Within r²SCAN, Ga₂Au₈Si (space group C2/m) is found to have a mean interband ε2 from 800 to 2500 nm of 60. N-type carriers in anti-Ruddlesden–Popper Ba₄As₂O (space group I4/mmm) was studied in r2SCAN + SOC (remark: The undoped crystal's own electrons and holes change the coefficient by 10 μV/K or more up to 10¹⁸ per cm³ at 900 K, and the second set's often at heavier doping and lower temperature too. Those values hang on the gap, and on giving electrons and holes the same relaxation time. r2SCAN usually makes a gap too narrow. HSE06 gives these bands a gap of 1.13 eV), where its Seebeck coefficient at 600 K (doping 1e+18 per cm³) equals -443 μV/K, its Seebeck coefficient at 600 K (doping 1e+19 per cm³) equals -251 μV/K and its Seebeck coefficient at 600 K (doping 1e+20 per cm³) equals -95 μV/K. CdH12TeO9 (space group R3) was studied in r²SCAN (remark: doubtful), where its hole mass (harmonic mean over directions) equals 4.839 m_e. Within GGA-PBEsol, the (100) surface of InAg₂BS₄ (space group I-4) (8.3 Å thick film) is found to have a surface energy of 0.69 J/m². Within r²SCAN, the (110) surface of CaMg2F6 (space group C2/m) (ending in F over F and Mg, from the bulk band edges) is found to have a surface ionization energy of 9.24 eV. Ta3La on amorphous Al2O3 was studied in r²SCAN (remark: a learned potential made the glass), where its work function of the parted electrode equals 2.664 eV and its unrelaxed work of separation equals 2.432 J/m². The (110) surface of Fe3Ge (space group Fm-3m) was studied in r²SCAN, where its surface energy equals 1.70 J/m². Within r2SCAN+rVV10 shifted to the HSE06 gap, C₁₂H₁₆N₆O₁₀ (space group P-1) is found to have an onset of direct absorption at 1 per μm of 4.52 eV, a calculated onset above band gap of 0.47 eV, an onset of direct absorption at 10 per μm of 5.09 eV, a direct absorption at 589 nm of 0.00 per μm and an efficiency of an ideal solar cell 0.5 μm thick by direct absorption of 0.0 %. Within r²SCAN, ilmenite NiTiO3 (space group R-3) (-1.5% uniaxial strain along [0001], other dimensions held) (remark: not the ground state) is found to have a largest spin moment on one atom of 1.649 μB, an energy relative to the unstrained cell of 2.069 meV/atom and a uniaxial stress, positive in tension of -4.443 GPa. When unstrained NiTiO3 (trigonal, R-3) is measured, the ordered moment is 2.2 μB (for Ni, 4.2 K). MgBi2 (space group P4/nmm) was studied in r2SCAN+rVV10, where its resistivity times mean free path along worst axis equals 190 ×10⁻¹⁶ Ω m². Os₂KRbO₈ (space group I-4m2) was studied in r²SCAN, where its hole mass (in the ab plane) equals 8.7 m_e and its hole mass (along c) equals 10 m_e. SnGa₅Ba₅ (space group P-6m2) ((0001) biaxial strain, ε = +2.4%) was studied in r²SCAN, where its lattice constant a equals 6.141 Å, its lattice constant c equals 10.72 Å, its density equals 5.474 g/cm³, its mean distance to the nearest neighbour equals 3.127 Å, its shortest distance from Ba to its first shell of neighbours equals 3.505 Å and its longest distance from Ba to its first shell of neighbours equals 4.403 Å. As measured, unstrained SnGa5Ba5 (P-6m2) has a = 5.995, c = 10.86 Å (diffraction). Within r²SCAN, Au₄Ag₂Sr (space group I4/mmm) is found to have an interband ε2 (0.5 eV) of 19, an interband ε2 (0.75 eV) of 26, an interband ε2 (1 eV) of 20, an interband ε2 (1.25 eV) of 29, an interband ε2 (1.5 eV) of 31 and an interband ε2 (2 eV) of 15. Within r²SCAN, Zn₂PbF₆ (space group P-31m) is found to have a calculated least direct gap of 5.14 eV and a calculated band gap with spin-orbit coupling of 4.26 eV. alpha-quartz SiO2 (space group P3221) was studied in r²SCAN, where its Frohlich binding (hole) equals 586 meV and its Frohlich binding (electron) equals 169 meV. ZnMnLa₆N₂ (space group I4/mmm) was studied in GGA-PBEsol, where its volume equals 23.2 Å³ per atom. Within r²SCAN, a slab model of the (110) surface of AlAuTa₂ (t ≈ 8 Å, outermost Al atoms replaced with In) is found to have a work function of 4.50 eV. Within r2SCAN with HSE06 band edges, N on S's site in hexagonal Ga2S3 (space group P61) (site 6a at 0.0 0.35 0.87, in the growth that favours it most) (remark: further charges may be stable) is found to have a formation energy with Fermi level at valence band top (charge 0) of 2.25 eV and a formation energy with Fermi level at valence band top (charge -1) of 2.88 eV. Pd2AuSb (space group P4/mmm) was studied in r²SCAN, where its electrons per atom (filled shells, Pd 4d) equals 9.4, its band centre from the Fermi level (filled shells, Pd 4d) equals -2.88 eV, its electrons per atom (filled shells, Au 5d) equals 9.7, its band centre from the Fermi level (filled shells, Au 5d) equals -4.29 eV, its electrons per atom (filled shells, Sb 5s) equals 1.7 and its band centre from the Fermi level (filled shells, Sb 5s) equals -9.36 eV. HfCu₂TeSeS (space group C2/m) was studied in r²SCAN, where its rms displacement at 298 K (Te, a) equals 0.089 Å, its rms displacement at 298 K (Te, b) equals 0.089 Å, its rms displacement at 298 K (Te, c) equals 0.087 Å, its rms displacement at 298 K (Se, a) equals 0.100 Å, its rms displacement at 298 K (Se, b) equals 0.104 Å and its rms displacement at 298 K (Se, c) equals 0.098 Å. Within r²SCAN, the (20-1) surface of Na2CN2 (space group C2/m) (ending in N over Na) is found to have an outer atoms move out from slab middle (N) of -0.05 Å. Interstitial silicon in Zr₃SiO₈ (space group I-42m) was studied in r2SCAN with HSE06 band edges (remark: further charges may be stable), where its transition level above valence band (+4/+2) equals 4.32 eV, its transition level below conduction band (+4/+2) equals 1.34 eV, its transition level above valence band (+2/0) equals 4.54 eV and its transition level below conduction band (+2/0) equals 1.12 eV. Within HSE, the (11-1) surface of BiKO₂ (space group C2/c) (K-terminated, with O beneath, from the bulk band edges) is found to have a surface ionization energy of 4.02 eV. Within r2SCAN+rVV10, the 2D heterostructure HfSe₂/ZrS₂ is found to have a binding energy of 13.71 meV/Å², a spacing of 3.338 Å and an interface dipole of -0.037 eV. NbTi₂N₃ (space group Immm) was studied in r²SCAN, where its mean Bader charge (Ti) equals 1.82 e, its mean Bader charge (Nb) equals 1.86 e and its mean Bader charge (N) equals -1.83 e. Ag4Au3 (space group Immm) was studied in r²SCAN, where its nearest neighbours (Ag–Ag) equals 2.88 Å and its nearest neighbours (Au–Au) equals 2.88 Å. Within r²SCAN, Al₈Cu₄Np (space group I4/mmm) is found to have a resistivity times mean free path along worst axis of 27.3 ×10⁻¹⁶ Ω m². Within HSE, a neutral Cu-on-Ga antisite in HfCuGaAl (space group Pmmm) (32-atom cell) is found to have a density of states within about 0.4 eV of the Fermi level of 0.303 states/eV per atom. cesium hexafluoromanganate(IV) (space group Fm-3m) was studied in r2SCAN+U and HSE06, where its static dielectric constant equals 5.0. Pmc21 AlInN2(010) [wurtzite (10-10)] on Cmcm BaPdS2(110) was studied in r2SCAN+rVV10 with HSE06 band edges, where its valence offset (film less substrate) equals -0.774 eV and its conduction offset (film less substrate) equals 0.538 eV. Within GGA-PBEsol, MoVP₂ (space group Pmc2₁) is found to have a calculated band gap of 0.00 eV. PaSc₃Rb₄Se₈ (space group R-3m) was studied in r2SCAN+rVV10, where its magnetisation equals 0.046 T and its spin polarisation at Fermi level equals 71 %.